Computed values

GFN1-xTB (tight binding) predicts that orthorhombic ordered AlAs0.25P0.75 [Amm2, #38] has a minimum optical phonon frequency ω_min at the Γ point (imaginary modes negative) of 68.91 cm^-1.
r²SCAN+rVV10 predicts that triclinic C9H10Cl2N2 [P-1, #2] has an atomic volume of 10 Å³ per atom. When C9H10Cl2N2 (P-1) is measured, the volume is 10.64 Å³/atom (295 K, diffraction).